Laboratory data

According to lab measurements, NbCoB (P-62m, Z = 3, powder, X-ray diffraction) has a cell volume of 99.68 Å³.
In the laboratory, Tl2Ba2CaCu2O8 (I4/mmm, Z = 2, some Tl/Ca site mixing) shows a cell volume of 435.7 Å³.
According to lab measurements, C3H5NS2 (P-1, 22 atoms per cell, 120 K, diffraction) has a cell volume of 249.6 Å³.
In the laboratory, In2Se3 (γ (hexagonal), P61, Z = 6) shows a cell volume of 853 Å³.